DFT results

Crystal  Space group  System  Functional  Atomic volume [Å^3/atom]  lab value
In4YCa3  #229  -  DFT-r2SCAN  27.7  -
ReK2RbO4  #82  P = 15 GPa  WC  14.7  -
Zn2Cu2MgSr  #164  -  PET-OMAD-S (machine-learned potential)  18.9  -
rhombohedral Sb  -  -  AM05  30.1  volume = 29.96 Å³/atom (4 K, diffraction)
ZrSnSe2Te2  #8  -  rev-vdW-DF2  29.4  -
TiHfGe2O8  #82  -  BEEF-vdW  10.3  -
Zn9Cu3Sc  #12  -  DFT-r2SCAN  14.0  -
CsSe4  #14  -  r2SCAN+rVV10  31.3  CsSe4 (Pbcm): volume = 33.06 Å³/atom (diffraction)
SiTe  #62  -  HSE06+D3  25.1  -
PdBaCl5  #71  -  r2SCAN+rVV10  25.8  -
In4Ru  #229  -  DFT-r2SCAN  24.0  -
AuSbS3  #11  -  r2SCAN+rVV10  22.6  -
MgTiRh  P4/nmm  -  DFT-r2SCAN  16.2  -
Pt3Co  #25  -  DFT-r2SCAN  14.6  Pt3Co (Pm-3m): volume = 14.06 Å³/atom (diffraction)
Ti4SiC2S  #187  -  rSCAN  12.7  -
PaBr5  #14  -  r2SCAN+rVV10  35.1  -